First-principles data

r²SCAN+U predicts that orthorhombic Fe₃Na₅O₈ (No. 35) has a theoretical density of 4.00 g/cm³.

When AlTi (phase not stated) at ambient pressure is measured, the resistivity is 48.5 μΩ cm (fused sample). DFT-r2SCAN gives L10 AlTi (pressure: 10 GPa) an electron-phonon resistivity at 300 K of 15 μΩ-cm.

DFT-r2SCAN predicts that tetragonal AlCo₄Fe₂Si (No. 123) has a theoretical density of 7.50 g/cm³, an E_compound − E_competing phases of -7 meV per atom, a cohesive energy of the solid of 4.99 eV atom⁻¹ and an electronic density of states at the Fermi level N(E_F) of 0.17 per eV per atom.

VASP (PBEsol with hybrid band edges) predicts that GaSb doped to 10^16.8 cm⁻³ with beryllium, grown at 550 °C in 10^−0.5 bar of hydrogen with the anion chemical potential a fraction 0.65 of the way from the anion-poor to the anion-rich limit, and subsequently annealed at 550 °C (remark: in holes, at the solubility limit) has a log10 of the doping limit in cm⁻³ of 19.73.

DFT-PBE gives rhombohedral YLa(101̄0) surface (No. 166) (6.4 Å thick) an electronic density of states near the Fermi level (within about 0.2 eV) of 2.005 states/eV per atom.

DFT-r2SCAN gives a neutral strontium vacancy defect (Vac(Sr)) in tetragonal Pd₂SrAs₂ (No. 139) (25 atoms per supercell) an electronic density of states near the Fermi level (within about 0.4 eV) of 0.483 states/eV per atom.

DFT-HSE06 predicts that H3SI (R3m) has a calculated VBM–CBM gap of 4.8 eV.

Measurements on ZnTe (cubic, F-43m) find a band gap of 2.26 eV (300 K). HSE06+D3(BJ) gives rhombohedral ZnTe (No. 160) a calculated VBM–CBM gap of 2.3 eV.

r²SCAN+rVV10 predicts that monoclinic CuZnO₃H₃Cl (No. 11) has a max. atomic moment of 0.68 μ_B, a magnetisation μ_0M of 0.00 T and a magnetic energy difference ΔE = E_other − E_FM (lowest-energy other order) of -1 meV per magnetic atom.

MACE-MPA-0 (machine-learned potential) gives rhombohedral GaBAsSb (No. 160) ((0001) biaxial strain, ε = +0.8%) a softest optical mode frequency at q = 0 (negative if unstable) of 71.73 1/cm.

r²SCAN+rVV10 predicts that Ac2BiSbO2 (P-4m2) has a net magnetic moment μ of 0.0 μB/atom.

PBEsol, quasi-harmonic to first order predicts that cubic K2LiAlF6 (Fm-3m) has a direction-averaged linear CTE at 300 K from PBEsol of 37.2 ×10⁻⁶ K⁻¹ and a Grüneisen γ (PBEsol, 300 K) of 1.89.

SCAN gives a neutral nitrogen vacancy defect (Vac(N)) (next to 1 In and 5 Sc) in monoclinic In₂Sc₃N₅ (No. 12) (supercell size: 30 atoms, reference: pure elements) (remark: doubtful: it includes the strain energy of another functional's geometry) an E_f of 3.7 eV.

DFT-r2SCAN predicts that monoclinic SnPbI₄ (No. 10) has a m_h* along the heaviest direction of 1.48 m0, an energy separation to the next band at the valence band maximum of 1.03 eV, a minimum energy separation to the next conduction band for states near the CBM of 0.62 eV, a closest approach in energy of the top valence band to the next lower band around the VBM of 0.46 eV, an energy separation between the CBM and the opposite-spin conduction band edge of 0.00 eV and a magnitude of the exchange splitting of the valence band edge of 0.00 eV.

Experimentally, unstrained SiC (3C, F-43m) has a hole mobility of 40 cm²/(V s) (300 K, maximum). Experimentally, unstrained SiC (F-43m) has an electron mobility of 800 cm²/(V s) (295 K, Hall mobility). PBEsol on HSE06 bands+SOC predicts that 3C-SiC (F-43m) (+1% uniaxial strain along [110]) has a μ_n (directional avg., T = 300 K) of 2325 cm2/V·s, an electron mobility along the stress direction at 300 K of 3172 cm2/V·s, an average μ_e perpendicular to the stress direction at T = 300 K of 1901 cm2/V·s, a directionally averaged hole mobility at 300 K of 212.6 cm2/V·s, a 300 K mobility of holes in the loading direction of 122.6 cm2/V·s and an average hole mobility perpendicular to the stress at 300 K of 257.6 cm2/V·s.

DFT-r2SCAN predicts that cubic BePtCa (No. 198) has a theoretical density of 7.10 g/cm³, an E_compound − E_competing phases of 82 meV per atom, a cohesive energy of the solid of 4.56 eV atom⁻¹ and an electronic density of states at the Fermi level N(E_F) of 0.37 per eV per atom.

In experiments on BP (phase not stated) at ambient pressure, the band gap is 2.1 eV (approximate value). DFT-HSE06 predicts that wurtzite BP (pressure: 3 GPa) has a calculated VBM–CBM gap of 1.6 eV.

r²SCAN+rVV10 gives rhombohedral Mg₄NaAs₃ (No. 166) a theoretical density of 3.13 g/cm³, an E_compound − E_competing phases of 23 meV per atom and a cohesive energy of the solid of 2.96 eV atom⁻¹.

DFT-r2SCAN predicts that orthorhombic TiHfSe₄ (No. 65) (uniaxial strain ∥ [100]: +1.5%) has an atomic volume of 25 Å³ per atom.

PET-OMAD-S (machine-learned potential) predicts that tetragonal NbTiC₂ (No. 141) has a softest optical mode frequency at q = 0 (negative if unstable) of 219.9 1/cm.

BLYP gives tetragonal NiCo₂Ag (No. 139) a net magnetic moment μ of 1.0 μB/atom.

DFT-PBEsol predicts that rhombohedral AlLaO₃ (pressure: 8 GPa) has a ΔV/V_0 of -3.699 %.

G0W0 with the Wannier-Mott model (from r²SCAN) predicts that LiCuO2 (P21/c) (remark: with the binding by the Wannier-Mott model) has a calculated optical band gap (G0W0-BSE) of 1.61 eV.

In experiments on MnSe (F-43m), the band gap is 3.4 eV (film). DFT-PBE gives rhombohedral MnSe (No. 155) a calculated smallest direct band-gap energy E_g,dir of 1.00 eV.

DFT-PBE gives monoclinic Bi₂Ba₂O₅ (No. 14) (remark: doubtful) a m_h* (harmonic average over directions) of 1.191 m0.

r²SCAN+U predicts that Rb5Mn6F17 (Immm) has a max. atomic moment of 4.27 μ_B, a magnetisation μ_0M of 0.00 T and a magnetic energy difference ΔE = E_other − E_FM (lowest-energy other order) of -26 meV per magnetic atom.

DFT-r2SCAN gives trigonal TaTiN (No. 157) an atomic volume of 13 Å³ per atom.

DFT-r2SCAN gives trigonal ZrSiC₂ (No. 156) an atomic volume of 13 Å³ per atom.

PBEsol+DMFT at 600 K, paramagnetic gives orthorhombic WMnZnBr₇ (No. 20) (double counting: following, kelvin: 600) a calculated paramagnetic-phase band gap from dynamical mean-field theory of 0.0 eV, a largest long-lived local moment of the paramagnet along a single axis from dynamical mean-field theory of 4.9 μ_B and a largest single-axis instantaneous local moment from dynamical mean-field theory of 4.88 μ_B.

DFT-r2SCAN predicts that tetragonal Ta₂PrRbO₇ (No. 123) has an enthalpy of formation of -3.2 eV atom⁻¹.

In experiments on InSb (F-43m), the Debye temperature is 202 K. DFT-PBEsol predicts that zinc-blende InSb (remark: doubtful: the k-mesh, or the interpolation on it, may be too coarse) has a Θ_D (elastic) of 156.3 K.

WC gives B2 CoAl (Pm-3m) (at 5 GPa) an electronic density of states near the Fermi level (within about 0.2 eV) of 0.398 states/eV per atom, an average v_F of 3.305 10⁵ m/s, a direction-averaged Drude plasma frequency of 4.083 eV and a mean ρ_0 × λ over crystal directions of 17.00 10⁻¹⁶ Ω m².